DFT results

At the HSE06 level, AgK2SbBr6 [Fm-3m] shows a computed smallest direct band-gap energy E_g,dir of 2.67 eV. According to PBEsol, Ca3NTl [Pm-3m] (remark: without LO-TO splitting) has a highest optical phonon frequency at Γ of 283 cm-1. At the r2SCAN level, Cd2Pt2Mg3Sc5 [F-43m] shows a density ρ of 5.82 g cm⁻³, a decomposition energy (negative if stable) of -4 meV per atom, a cohesive energy E_c of 3.85 eV/atom and a N(E_F) of 0.61 per eV per atom. At the PBE level, AlBN2 [R3m] (-2% biaxial strain in the (11-20) plane) shows an E_strain of 12.39 meV per atom and an average in-plane normal stress (+ tensile, − compressive) of -11.59 GPa. According to r2SCAN+rVV10, BiKS2 [C2/c] has a magnetization M of 0.00 μ_B/atom. At the r2SCAN+rVV10 level, elpasolite LaLiCs2Cl6 [Fm-3m] shows a hole self-trapping energy of 0.89 eV and a position of the hole polaron level relative to the valence band edge of 2.91 eV. At the r2SCAN+rVV10 level, ordered BiBr1.5Cl1.5 [P312] shows a density ρ of 4.80 g cm⁻³, a decomposition energy (negative if stable) of 12 meV per atom and a cohesive energy E_c of 2.69 eV/atom. According to r2SCANh, TiPbRa2O6 [Fm-3m] has a computed smallest direct band-gap energy E_g,dir of 2.58 eV, a density ρ of 9.21 g cm⁻³ and a decomposition energy (negative if stable) of 0 meV per atom. According to HSE06@PBE, ZnMg2O3 [I4/mmm] ((001) in-plane biaxial strain of +0.75%) has a computed band gap of 4.30 eV. At the PBEsol level, Rb2SiF6 [Fm-3m] shows an electron band mass of 0.53 m_e. According to r2SCAN+rVV10, NaInS2 [I41/amd] has a formation energy from the elements of -1.06 eV/atom. Experiment gives unstrained AgMg (Pm-3m) a volume of 18.00 Å³/atom (diffraction). According to PBE, CsCl-type AgMg ((110) in-plane biaxial strain of +2.4%) has a volume per atom of 19.1 A^3/atom. According to HSE06+D3, cubic Ca3AsI3 [Pm-3m] has a magnetization M of 0.00 μ_B/atom. Measurements on Pd (Fm-3m) find a plasma energy of 5.67 eV (from infrared Drude fit, optical). At the PBE level, Pd shows an electronic DOS in a window of about ±0.2 eV centered on the Fermi energy of 2.106 states/eV per atom, a mean carrier speed at the Fermi energy of 2.935 10⁵ m/s, a directionally averaged bare plasma frequency of 7.423 eV and a direction-averaged resistivity scaling figure of merit (ρ_0λ) of 4.140 10⁻¹⁶ Ω m². At the r2SCAN level, HgTl2I4 [P21] shows a magnetization M of 0.00 μ_B/atom. At the vdW-DF3-opt2 level, TiP2S6 [Fdd2] shows a formation energy from the elements of -0.59 eV/atom. At the PBEsol level, ZrTi3N4 [Pm-3m] shows a volume per atom of 10.0 A^3/atom. At the r2SCAN level, Au2Mo [P6/mmm] shows a volume per atom of 17.1 A^3/atom. According to r2SCAN, hexagonal Cu5Yb has a shear modulus G of 46 GPa and an elastic modulus (E) of 122 GPa. According to PBEsol, a 2D form of ordered W0.5Mo0.5SeTe [Pmn21] (1 monolayer) (remark: doubtful: the gap is so narrow that the bands may be crossed or inverted) has a computed direct gap E_g,dir of 0.332 eV. According to DD-r2SCANH with spin-orbit coupling, ZnSO4 [Cmcm] has a computed band gap of 8.09 eV. According to PET-OMAD-S (machine-learned potential), ordered GaP0.4As0.4Sb0.2 [R3m] has a compression modulus of 65 GPa. At the r2SCAN level, AlZn2Li [P-3m1] shows a density ρ of 4.59 g cm⁻³, a decomposition energy (negative if stable) of 103 meV per atom, a cohesive energy E_c of 2.08 eV/atom and a N(E_F) of 0.25 per eV per atom. At the r2SCAN+rVV10 level, ZnBN [P-3m1] shows a formation energy from the elements of -0.91 eV/atom. At the r2SCAN+rVV10 level, VCsS2 [Immm] shows a maximum on-site magnetic moment of 1.27 Bohr magnetons, a magnetic polarization J of 0.00 T and a ferromagnetic stabilization energy relative to the lowest competing magnetic order of -73.3 meV per magnetic atom. Experiment gives RbCl (Fm-3m) a highest zone-centre phonon of 118 cm⁻¹ (film, far-infrared transmission). According to PET-OMAD-S (machine-learned potential), rock-salt RbCl (at 2 gigapascals) (remark: without LO-TO splitting) has a highest optical phonon frequency at Γ of 141 cm-1. According to rev-vdW-DF2, cubic ReO3 (at 10 gigapascals) (remark: doubtful) has an electronic DOS in a window of about ±0.2 eV centered on the Fermi energy of 0.219 states/eV per atom. According to r2SCAN, Cd2Mg7Ba [P6/mmm] has a density ρ of 3.47 g cm⁻³, a cohesive energy E_c of 1.70 eV/atom and a N(E_F) of 0.33 per eV per atom. In the lab, Au (Fm-3m) at ambient pressure shows a volume of 16.88 Å³/atom (293 K, diffraction). At the PBEsol level, Au [Fm-3m] (at 4 GPa) shows a volume per atom of 16.6 A^3/atom. According to r2SCAN, ReScK2O6 [P4mm] has an ε(0) of 22.1. According to PBE, Na2PtH4 [I4/mmm] has a shear modulus G of 12.4 GPa and an elastic modulus (E) of 32 GPa. At the revPBE level, ordered Mg2Sn0.25Ge0.75 [Pm-3m] shows a mixing energy relative to Mg2Ge and Mg2Sn in the Fm-3m structure of 12.14 meV per atom.